* orthorhombic TmAl (space group Pbcm, no. 57): r²SCAN elastic constant (C44) 46.5 GPa, elastic constant (C55) 37.0 GPa, elastic constant (C66) 57.6 GPa
* hexagonal Y3Mg3PtGe2 (space group P-62m, no. 189): r²SCAN mean Bader basin volume (Y) 17.0 Å³, mean Bader basin volume (Mg) 7.0 Å³, mean Bader basin volume (Pt) 47.8 Å³, mean Bader basin volume (Ge) 37.4 Å³
* trigonal Ti10GeSb6 (space group P-31m, no. 162): r²SCAN reflectance (450 nm) 41 %, reflectance (550 nm) 48 %, reflectance (633 nm) 51 %, reflectance (650 nm) 52 %
* rhombohedral Sc3IrO6 (space group R-3, no. 148): r²SCAN rms displacement at 298 K (Sc, c) 0.068 Å, rms displacement at 298 K (Sc, perpendicular to c) 0.065 Å, rms displacement at 298 K (Ir, c) 0.057 Å, rms displacement at 298 K (Ir, perpendicular to c) 0.054 Å, rms displacement at 298 K (O, c) 0.078 Å, rms displacement at 298 K (O, perpendicular to c) 0.073 Å
* BaSr3Y2O6 (space group C2): PBEsol formation energy -2.8 eV/atom
* orthorhombic InGaRhS4 (space group Imma, no. 74): HSE06 theoretical band gap 0.0 eV
* rhombohedral KTiS2 (space group R3m, no. 160): r²SCAN log moment slope with log volume 0.20, hydrostatic bulk modulus 58.0 GPa
* tetradymite Bi2Te2S, point defect P_Te, 1/14 substitution: HSE06+D3(BJ) theoretical widest gap near the Fermi level 0.431 eV, theoretical gap between filled and empty levels 0.000 eV; vs expt.: undoped Bi2Te2S (R-3m): band gap = 0.22 eV (polycrystal, from the Seebeck coefficient against temperature)
* trigonal ZnCd2SeTe2 (space group P3m1, no. 156): PET-OMAD-S (machine-learned potential) (remark: without LO-TO splitting) highest zone-center phonon frequency 184 cm-1
* tetragonal GaNbO4 (gallium orthoniobate) (space group I-4, no. 82): GW (G0W0 from HSE06) theoretical band gap 7.6 eV
* Cs3IO5 (space group Cmcm), holes: r2SCAN + spin-orbit coupling (remark: The holes are so heavy that they may hop rather than move in bands, which the calculation assumes) Seebeck coefficient at 900 K (doping 1e+18 per cm³) 825 μV/K, Seebeck coefficient at 900 K (doping 1e+19 per cm³) 627 μV/K, Seebeck coefficient at 900 K (doping 1e+20 per cm³) 428 μV/K, Seebeck coefficient at 900 K (doping 1e+21 per cm³) 225 μV/K
* monoclinic LaMg11Pt (space group C2/m, no. 12): r²SCAN interband ε2 (3 eV) 9.6, interband ε2 (5 eV) 2.4